We ran r²SCAN on Ag6F12Sb (space group R-3, rhombohedral) and found that its energy above the ground-state hull is 34 meV per atom, its cohesive energy of the solid is 3.20 eV per atom, its density of states at the Fermi level is 0.35 per eV per atom, its bare electronic specific heat coefficient γ is 15.6 mJ/(mol K²), its mass density is 5.51 g/cm3 and its formation enthalpy with spin-orbit coupling is -1.600 eV per atom.
When Sc2Zr5Al (space group Amm2) is calculated with r²SCAN, the energy above the ground-state hull is 83 meV per atom, the cohesive energy of the solid is 5.09 eV per atom, the density of states at the Fermi level is 1.00 per eV per atom, the bare electronic specific heat coefficient γ is 18.80 mJ/(mol K²) and the mass density is 5.26 g/cm3.
When the Sr-Pd-Au-Al compound Sr2PdAu3Al4 (space group P-4m2, tetragonal) is calculated with r²SCAN, the energy above the ground-state hull is 16 meV per atom, the cohesive energy of the solid is 3.96 eV per atom, the density of states at the Fermi level is 0.45 per eV per atom, the bare electronic specific heat coefficient γ is 10.7 mJ/(mol K²), the mass density is 7.78 g/cm3 and the formation enthalpy with spin-orbit coupling is -0.748 eV per atom.
When the Sc-Pd-In-Al compound Sc4PdInAl2 (space group R-3m, rhombohedral) is calculated with r²SCAN, the energy above the ground-state hull is 86 meV per atom, the cohesive energy of the solid is 4.28 eV per atom, the density of states at the Fermi level is 0.50 per eV per atom, the bare electronic specific heat coefficient γ is 9.36 mJ/(mol K²) and the mass density is 4.76 g/cm3.
Experimentally, CuInSe2 (I-42d) has a linear thermal expansion coefficient of 6.6 10⁻⁶/K and a standard entropy of 158.2 J/(mol K) (298.15 K, adiabatic calorimetry). We ran GGA-PBEsol on CuAu-ordered copper indium diselenide (CuInSe2) and found that its lowest zone-center optical phonon frequency (negative if imaginary) is 49.93 cm^-1, its α_V/3 (300 K) is 6.954 ×10⁻⁶ K⁻¹, its heat-capacity-weighted average of the mode Grüneisen parameters at 300 K is 0.804, its heat capacity at constant pressure (300 K) is 96.00 J/(mol K) and its entropy at 298.15 K is 158.40 J/(mol K).
We ran PBEsol+DMFT on the Mo-Zn compound Mo3Zn (space group Pm-3n, cubic) and found that its electronic specific-heat coefficient γ is 7.716 mJ/(mol K²).
When scandium bismuth selenide (Sc4Bi3Se) (space group P4/mmm, tetragonal) (element: Se) is calculated with r2SCAN+rVV10, harmonic, at constant volume, the r²SCAN-calculated harmonic lattice heat capacity C_v at 298 K is 191.2 J/(mol K).
When Ge2MoN4 (space group P6_3/mmc, hexagonal) is calculated with PET-MAD, harmonic, at constant volume, on a structure that the potential relaxed and DFT didn't, the harmonic phonon heat capacity at 298 K calculated with a machine-learned potential is 116.9 J/(mol K).
We ran r²SCAN on scandium rhodium carbide (ScRh3C) (space group Pm-3m, cubic) and found that its energy above the ground-state hull is 75 meV per atom, its cohesive energy of the solid is 6.14 eV per atom, its density of states at the Fermi level is 0.09 per eV per atom, its bare electronic specific heat coefficient γ is 1.05 mJ/(mol K²) and its mass density is 9.01 g/cm3.
We ran PET-OMat, harmonic, on a structure that the potential relaxed and DFT didn't on bismuth copper nickel oxide (BiCuNi2O6) (space group Pnnm, orthorhombic) and found that its upper-to-lower edge frequency ratio of the lowest phonon band gap (machine-learning potential, 1 if no gap) is 1.04, its zero-point energy from a machine-learned potential is 61.1 meV per atom and its harmonic lattice entropy at 298 K from ML force field phonons is 206 J/(mol K).
We ran r²SCAN on lanthanum platinum germanide (LaPtGe3) (space group P2/m, monoclinic) and found that its energy above the ground-state hull is 54 meV per atom, its cohesive energy of the solid is 5.00 eV per atom, its density of states at the Fermi level is 0.29 per eV per atom, its bare electronic specific heat coefficient γ is 3.45 mJ/(mol K²), its mass density is 8.72 g/cm3 and its formation enthalpy with spin-orbit coupling is -0.747 eV per atom.
When W4Cr2Al3C3 (space group C2/c) is calculated with r²SCAN, the energy above the ground-state hull is 134 meV per atom, the cohesive energy of the solid is 6.09 eV per atom, the density of states at the Fermi level is 0.40 per eV per atom, the bare electronic specific heat coefficient γ is 11.3 mJ/(mol K²), the mass density is 10.37 g/cm3 and the formation enthalpy with spin-orbit coupling is -0.041 eV per atom.
We ran r²SCAN on strontium indium germanide (Sr4In5Ge2) (space group P2/m, monoclinic) and found that its energy above the ground-state hull is 116 meV per atom, its cohesive energy of the solid is 2.97 eV per atom, its density of states at the Fermi level is 0.45 per eV per atom, its bare electronic specific heat coefficient γ is 11.7 mJ/(mol K²) and its mass density is 5.26 g/cm3.
We ran r²SCAN on the Sr-Ca-Cu compound SrCa2Cu (space group Cmcm, orthorhombic) and found that its energy above the ground-state hull is 61 meV per atom, its cohesive energy of the solid is 2.47 eV per atom, its density of states at the Fermi level is 0.92 per eV per atom, its bare electronic specific heat coefficient γ is 8.64 mJ/(mol K²) and its mass density is 2.71 g/cm3.
We ran PBEsol+DMFT on the La-Pd-Au compound La2Pd2Au3 (space group C2/m, monoclinic) (+1.5% biaxial strain in the (010) plane, other dimensions held) and found that its electronic specific-heat coefficient γ is 6.664 mJ/(mol K²).
When LaCo2SbAs (space group P4/nmm) is calculated with r²SCAN, the energy above the ground-state hull is 137 meV per atom, the cohesive energy of the solid is 4.40 eV per atom, the density of states at the Fermi level is 0.41 per eV per atom, the bare electronic specific heat coefficient γ is 4.85 mJ/(mol K²), the mass density is 8.10 g/cm3 and the formation enthalpy with spin-orbit coupling is -0.636 eV per atom.